First-principles data

Calculations on rock-salt CdS (Fm-3m) with MACE-MPA-0 (machine-learned potential) yield a volume of 20.9 Å³ per atom. In the lab, CdS (F-43m) shows a volume of 24.81 Å³/atom (diffraction). Calculations on FeNiRhZn (F-43m) with r²SCAN yield an interband ε2 (0.5 eV) of 36, an interband ε2 (0.75 eV) of 13, an interband ε2 (1 eV) of 12, an interband ε2 (1.25 eV) of 22, an interband ε2 (1.5 eV) of 26 and an interband ε2 (2 eV) of 24. With r²SCAN, we obtain for hexagonal BHf<sub>6</sub>P<sub>2</sub> (P-62m) a mean interband ε2 from 800 to 2500 nm of 28. Calculations on tetragonal Au<sub>2</sub>Cs<sub>2</sub>ORb<sub>4</sub> (I4/mmm) with r²SCAN yield a states at Fermi level with spin-orbit coupling of 0.67 per eV per atom. Calculations on orthorhombic LiPaS<sub>5</sub>Sr<sub>2</sub> (Cmc2<sub>1</sub>) with r2SCAN+rVV10 yield an electron density of states mass of 15 m_e, an effective density of conduction states at 300 K of 1.5e+21 per cm³, a distance to the next conduction band of 0.00 eV, a hole mass of 3.9 m_e, a hole density of states mass of 6.1 m_e and an effective density of valence states at 300 K of 3.8e+20 per cm³. Calculations on simple cubic elemental antimony with r2SCAN+rVV10 yield an elastic constant (C11) of 153 GPa, an elastic constant (C12) of 18.3 GPa and an elastic constant (C44) of 16.5 GPa. With r2SCAN shifted to the HSE06 gap, we obtain for tetragonal ordered Sr<sub>0.5</sub>Ca<sub>0.5</sub>CdF<sub>4</sub> (I-4m2) a refractive index at long wavelengths of 1.52, an electronic permittivity of 2.32, a refractive index at 589 nm of 1.53, a birefringence at long wavelengths of 0.001, a birefringence at 589 nm of 0.001 and a Abbe number of 81. Calculations on orthorhombic ordered Mg<sub>0.25</sub>Cd<sub>0.75</sub>Te (Amm2) with r2SCAN+rVV10 yield a rms displacement at 298 K (Mg, a) of 0.144 Å, a rms displacement at 298 K (Mg, b) of 0.149 Å, a rms displacement at 298 K (Mg, c) of 0.146 Å, a rms displacement at 298 K (Cd, a) of 0.154 Å, a rms displacement at 298 K (Cd, b) of 0.158 Å and a rms displacement at 298 K (Cd, c) of 0.157 Å. With GGA-PBEsol, we obtain for HfO2 (Fm-3m) (on the lattice of AmO2) a calculated smallest direct gap of 3.295 eV. As measured, unstrained HfO2 (phase not stated) has a smallest direct gap of 5.9 eV. Calculations on Ag2Zr(BO3)2 (C2/m) with r²SCAN yield an energy above hull of 50 meV/atom, a cohesive energy of 5.91 eV/atom and a density of 5.42 g/cm³. Calculations on tetragonal Rh<sub>2</sub>ZnZr (P4/mmm) with r²SCAN yield a unscreened plasma energy of free electrons of 3.20 eV, a least unscreened plasma energy over polarisations of 3.11 eV, a lowest plasmon of 13.74 eV, a sunlight absorbed by an opaque piece of 45 %, a daylight through a 10 nm film of 15 % and a width of hyperbolic range of 0.00 eV. Calculations on rhombohedral Al<sub>2</sub>LiO<sub>6</sub>Sb (R3) with r²SCAN yield a calculated least direct gap of 4.09 eV and a calculated band gap with spin-orbit coupling of 4.03 eV. Calculations on MgAuZn2 (Cmcm) with r²SCAN yield a field gradient Vzz (Mg) of 2.22 ×10²¹ V/m², a field gradient's asymmetry (Mg) of 0.63, a quadrupole coupling size (Mg) of 10.7 MHz, a highest NQR line (Mg) of 3.00 MHz, a field gradient Vzz (Zn) of -3.20 ×10²¹ V/m² and a field gradient's asymmetry (Zn) of 0.83. Calculations on cubic AlNTi<sub>3</sub> (Pm-3m) (temperature: 300) with self-consistent phonons (a learned potential corrected by r2SCAN, on DFT's structure as the potential relaxed it when warm) yield a temperature from which it is stable by SCPH in a potential corrected to r2SCAN of 2080 K. With HSE, we obtain for TaSBr (F-43m) a sizes of the largest moments within atomic spheres (Ta) of 0.33 μB. Calculations on trigonal AuBa<sub>6</sub>Pt<sub>2</sub> (P-31m) with r2SCAN+rVV10 yield a field gradient Vzz (Ba) of 1.04 ×10²¹ V/m², a quadrupole coupling size (Ba) of 5.95 MHz and a highest NQR line (Ba) of 3.02 MHz.